Compound & Space group & System & experimental value & Theory & Remark & Result \\
\hline
tetragonal KLu(C$_{2}$O$_{4}$)$_{2}$·4H$_{2}$O & I4$_{1}$/a, No. 88 & - & - & r²SCAN+rVV10 & - & K 3p orbital occupancy per atom 6.0; centre of gravity of the occupied K 3p states with respect to the top of the valence band -10.14 eV; Lu 5d orbital occupancy per atom 1.2; centre of gravity of the occupied Lu 5d states with respect to the top of the valence band -4.04 eV; Lu 4f orbital occupancy per atom 14; centre of gravity of the occupied Lu 4f states with respect to the top of the valence band -1.63 eV \\
orthorhombic Be$_{2}$GaGeSiN$_{5}$ & C222, No. 21 & (111) surface plane & - & r2SCAN & may be polar & surface energy σ 2.6 J m-2 \\
monoclinic CaTe$_{2}$O$_{5}$ & P2$_{1}$/c, No. 14 & - & - & revPBE & - & enthalpy of formation -1.5 eV/atom \\
cubic KNa$_{2}$Sb & Fm-3m, No. 225 & at 300 K & - & r²SCAN+rVV10 & - & third-order anharmonic force in classically sampled thermal configurations as a percent of the harmonic force 22; four-phonon share of heat-carrying phonon scattering in per cent 15; tunnelling contribution as a percentage of thermal conductivity 10 \\
monoclinic ZrTi$_{2}$NiPd$_{3}$As$_{4}$ & Pm, No. 6 & - & - & r2SCAN & - & average partial charge on zirconium by Bader partitioning 1.70 e; average partial charge on titanium by Bader partitioning 1.46 e; average partial charge on nickel by Bader partitioning -0.10 e; average partial charge on palladium by Bader partitioning -0.50 e; average partial charge on arsenic by Bader partitioning -0.75 e \\
hexagonal MoBr$_{3}$ & P6$_{3}$/mcm, No. 193 & - & - & HSE06 & - & high-frequency dielectric constant 4.26; index of refraction 2.06; double refraction 0.474; R (below E$_{g}$) 0.121; electronic part of the polarisability (α$_{el}$) 14.9 Å³ per formula unit \\
tetragonal MgCuAs & P4/nmm, No. 129 & carbon incorporated on the arsenic sublattice, in the growth that favours it most & - & r²SCAN with HSE06 band edges & - & ΔE$_{f}$(q = 0) with the Fermi energy at the VBM 3.44 eV; ΔE$_{f}$(q = -1) with the Fermi energy at the VBM 3.45 eV \\
monoclinic C$_{16}$H$_{16}$CdO$_{10}$S & C2, No. 5 & - & volume = 10.08 Å³/atom (295 K, diffraction) & r²SCAN+rVV10 & - & atomic volume 10 Å³ per atom \\